Benchmark for Li2SiO3 (Cmc21)

Thermal expansion at 300 K
- calculated, DFT-PBEsol: 12.2 10⁻⁶/K
- calculated, PET-OMAD-S (machine-learned potential): 12.57 10⁻⁶/K
- expt.: 11 10⁻⁶/K (293 to 873 K)

Entropy at 300 K
- calculated, PET-OMAD-S (machine-learned potential): 80.64 J/(K mol Li2SiO3)
- calculated, DFT-PBEsol: 79.8 J/(K mol Li2SiO3)
- expt.: 79.8 J/(mol K) (standard entropy, 298.15 K, evaluated compilation)
- expt.: 19.2 cal/(mol K) (standard entropy, single crystal, 298 K)
- expt.: 80.295 J/(mol K) (standard entropy, single crystal, 298.15 K)
- expt.: 76 J/(mol K) (standard entropy, orthorhombic)

Heat capacity at 300 K
- calculated, DFT-PBEsol: 100.4 J/(K mol Li2SiO3)
- calculated, PET-OMAD-S (machine-learned potential): 101.1 J/(K mol Li2SiO3)
- expt.: 100.6 J/(mol K) (heat capacity, 298 K)